DFT results

Within DFT (r2SCAN), In3Al3As4P2 [Cm, #8] is found to have a lattice constant a of 15.26 Å, a lattice constant b of 4.104 Å, a lattice constant c of 9.807 Å, a density of 4.424 g/cm³, a mean distance to the nearest neighbour of 2.460 Å and a β of the conventional cell of 105.9 °.
A nanosheet of HfBiTe (180°-twisted bilayer, Te-on-Hf stacking) was studied in r²SCAN+D3(BJ), where its lattice constant a equals 3.744 Å, its mean distance to the nearest neighbour equals 2.905 Å, its height between the outermost atoms equals 11.41 Å and its spacing of the two layers' centres equals 7.405 Å.
Within HSE06+D3, Sb substituting for Bi (4-fold site) in Bi2OS2 [P4/nmm] (12.5% Sb) is found to have a lattice constant a of 3.911 Å, a lattice constant c of 13.96 Å, a mean distance from the doped site to its 4 nearest neighbours of 2.193 Å and a change in volume per atom of -0.887 %.
Within PBE0, OsGe2 [C2/m] is found to have a lattice constant a of 8.983 Å, a lattice constant b of 3.080 Å, a lattice constant c of 7.691 Å and a cell angle β of 119.22 degrees.
WB2 [R-3m, #166] was studied in DFT (r2SCAN), where its lattice constant a equals 2.928 Å, its lattice constant c equals 11.56 Å, its density equals 11.92 g/cm³ and its mean distance to the nearest neighbour equals 1.955 Å. In experiments on WB2 (phase not stated), the density is 13 g/cm³.
EuOs4Sb12 [Im-3] was studied in HSEsol, where its lattice constant a equals 9.247 Å. Experimentally, EuOs4Sb12 (Im-3) has a = 9.319 Å (X-ray diffraction).
Substitutional Ti on the Y site in YTaN2 [Pnma, #62] (sublattice concentration 1/8) was studied in DFT (r2SCAN), where its lattice constant a equals 5.630 Å, its lattice constant b equals 3.201 Å, its lattice constant c equals 10.90 Å, its mean distance from the doped site to its 7 nearest neighbours equals 2.363 Å and its change in volume per atom equals -2.085 %.
Within DFT (r2SCAN), CrB-type YSi [Cmcm, #63] (+3% (100) biaxial strain) is found to have a lattice constant a of 4.209 Å, a lattice constant b of 10.88 Å, a lattice constant c of 3.953 Å, a density of 4.292 g/cm³, a mean distance to the nearest neighbour of 2.768 Å and a shortest distance from Si to its first shell of neighbours of 2.563 Å. When YSi (Cmcm) is measured, a = 4.251, b = 10.526, c = 3.826 Å (on the paper's own axes). When unstrained YSi (Cmcm) is measured, the density is 4.53 g/cm³ (X-ray).
Within DFT (r2SCAN), substitutional Na on the vanadium site (site 2 of 4) in SrV4O10 [P-1, #2] (sublattice concentration 1/8) is found to have a lattice constant a of 6.161 Å, a lattice constant b of 7.301 Å, a lattice constant c of 9.174 Å, a mean distance from the doped site to its 5 nearest neighbours of 2.229 Å and a change in volume per atom of 2.876 %.
Within DFT (r2SCAN), Ni2CuSn4 [R-3m] is found to have a lattice constant a of 4.177 Å, a lattice constant c of 25.90 Å, a density of 8.347 g/cm³ and a mean distance to the nearest neighbour of 2.574 Å.
Sc2SbBi [P63/mmc, #194] (+0.5% (0001) biaxial strain) was studied in DFT (r2SCAN), where its lattice constant a equals 4.231 Å, its lattice constant c equals 13.76 Å, its density equals 6.550 g/cm³, its mean distance to the nearest neighbour equals 2.967 Å, its shortest distance from Sb to its first shell of neighbours equals 2.945 Å and its longest distance from Sb to its first shell of neighbours equals 2.945 Å.
Bi2O3 [P31c] (-1.2% biaxial strain in the (0001) plane) was studied in DFT-PBEsol, where its lattice constant a equals 7.589 Å, its lattice constant c equals 6.017 Å, its density equals 10.31 g/cm³, its mean distance to the nearest neighbour equals 2.160 Å, its shortest distance from Bi to its first shell of neighbours equals 2.158 Å and its longest distance from Bi to its first shell of neighbours equals 2.467 Å. Experimentally, unstrained Bi2O3 (α, P21/c) has a density of 9.2 g/cm³ (directly measured density).
BaOsGeO6 [P312, #149] was studied in hybrid DFT (HSE06), where its lattice constant a equals 5.170 Å, its lattice constant c equals 5.619 Å, its density equals 6.335 g/cm³, its mean distance to the nearest neighbour equals 1.992 Å, its shortest distance from Ba to its first shell of neighbours equals 2.762 Å and its longest distance from Ba to its first shell of neighbours equals 2.762 Å.
Within hybrid DFT (HSE06), Ga2SSe2 [I41md, #109] is found to have a lattice constant a of 7.010 Å, a lattice constant c of 11.34 Å, a density of 3.927 g/cm³, a mean distance to the nearest neighbour of 2.305 Å and a mean distance from Ga to its 4 nearest neighbours of 2.399 Å.
Within DFT (r2SCAN), LaIr [C2/m, #12] is found to have a lattice constant a of 7.557 Å, a lattice constant b of 4.368 Å, a lattice constant c of 7.931 Å, a density of 8.874 g/cm³, a mean distance to the nearest neighbour of 2.819 Å and a mean distance from Ir to its 3 nearest neighbours of 2.521 Å.
Substitutional In on the Al site (7-fold site) in Mg2La3Al7 [R-3m, #166] (sublattice concentration 1/28) was studied in DFT (r2SCAN), where its lattice constant a equals 5.793 Å, its lattice constant c equals 27.52 Å, its mean distance from the doped site to its 7 nearest neighbours equals 2.932 Å and its change in volume per atom equals 0.680 %.